1. karrooite (magnesium dititanate) (Cmcm): DFT-r2SCAN volume 11 Å³/atom; vs expt.: volume 11.37 Å³/atom (diffraction)
2. orthorhombic dysprosium rhenium boride Dy2ReB6 (Pbam): DFT-r2SCAN plasma frequency 2.32 eV, rms Fermi velocity 3.52 ×10⁵ m/s, resistivity times mean free path 35.0 ×10⁻¹⁶ Ω m², lowest plasma frequency 1.27 eV, highest plasma frequency 3.31 eV, resistivity times mean free path along best axis 17.6 ×10⁻¹⁶ Ω m²